C12H26Cl2N6O12Pd (P-1) by r2SCAN+rVV10 => hole effective mass m_h* at 4° from [010] 20 m_0, effective hole mass along a direction 17° from the a axis 29 m_0
Ag2TiInO4 (C2/m) by PBEsol+DMFT (remark: not the ground state) => largest persistent d-electron local moment in the paramagnet 0.804 Bohr magnetons, highest instantaneous on-site magnetic moment of the d electrons 1.330 Bohr magnetons, quasiparticle mass renormalization 4.270
Heusler Co2FeGe (Fm-3m) by vdW-DF2 => heat of formation 0.0 eV atom⁻¹ [expt.: formation enthalpy = -0.1202 eV/atom (powder, 298 K, high-temperature direct synthesis calorimetry)]
Ba2NiTeO6 (R-3m) by DFT-r2SCAN => magnetic moment 0.0 Bohr magnetons per atom
tetragonal lead titanate (P4mm), lead self-interstitial, growth conditions giving the lowest defect formation energy by r2SCAN with HSE06 band edges (remark: further charges may be stable) => formation energy at the VBM for charge state +4 -0.34 eV, formation energy at the VBM for charge state +2 1.72 eV, formation energy at the VBM for charge state +1 4.39 eV, formation energy at the VBM for charge state 0 7.14 eV
CdBr3 (C2) by TASK (remark: doubtful) => effective mass of electrons 3.61 m_0
Sc2BC2 (I4/mmm) by DFT-PBEsol => average volume per atom 12 Å3/atom
Rb4PbP2Se8 (Ibam) by r2SCAN+rVV10 shifted to the HSE06 gap => n (E ∥ a, λ = 589 nm) 2.43, refractive index for 589 nm light polarised parallel to the b-axis 2.60, refractive index at 589 nm for light polarized along c 2.49
Ti2CoNiGe2 (Pmc21), same cell size and shape as Ti2CoIrGe2 by DFT-PBEsol => Debye temperature from elastic constants 445.1 K
AlNb0.65Ta0.35O4 (C2/m), substitutionally disordered alloy by DFT-HSE06 => energy of the lowest conduction band near the k-point (0.45, 0, 0.31) above the valence-band top 5.24 eV, energy of the lowest conduction band near the k-point (0.83, 0, −0.17) above the valence-band top 5.32 eV, energy of the lowest conduction band near the k-point (0.03, 0.43, 0.48) above the valence-band top 5.53 eV, energy of the lowest conduction band near the k-point (0.11, 0.42, −0.3) above the valence-band top 5.56 eV
film of ZnGeAs2 (101) on TiPtGe (110) by r2SCAN+rVV10 with HSE06 band edges => valence-band offset (film minus the substrate) 0.113 eV, conduction-band offset (film minus the substrate) -0.370 eV
MoPt (Pmma), -1% uniaxial strain along [001] by DFT-r2SCAN => lattice constant a 4.487 Å, b-axis lattice constant 2.736 Å, cell parameter along the c axis 4.905 Å, ρ 16.05 g/cm^3, average nearest-neighbour interatomic distance 2.736 Å, minimum first-shell distance around Mo 2.736 Å [expt.: MoPt (Pmma): a = 4.475, b = 2.729, c = 4.914 Å (on the paper's own axes); unstrained MoPt (phase not stated): density = 15.7 g/cm³ (approximate)]
HfTi5Mo2Ga4 (C2/m), +2.4% (001) biaxial strain by DFT-HSE06 => calculated band gap 0.0 eV
KAuF6 (potassium hexafluoroaurate) (R-3m) by PET-MAD-S 1.6 (machine-learned potential) => wavenumber of the lowest-lying optical phonon at the Brillouin zone centre (negative if imaginary) -74.52 cm-1
CoFeCm2O6 (P21/c) by r2SCAN+U => EFG V_zz (Co) -1.83 ×10²¹ V/m², EFG asymmetry parameter η at the Co site 0.54, Co quadrupolar coupling magnitude 18.5 MHz, highest NQR transition frequency for Co 3.85 MHz, EFG V_zz (Fe) -0.88 ×10²¹ V/m², EFG asymmetry parameter η at the Fe site 0.80
rutile HfO2 (P42/mnm), -2% biaxial strain in the (001) plane by DFT-r2SCAN (remark: without LO-TO splitting) => highest optical phonon frequency at Γ 851 cm-1 [expt.: unstrained HfO2 (P21/c): highest zone-centre phonon = 773 cm⁻¹ (Raman scattering)]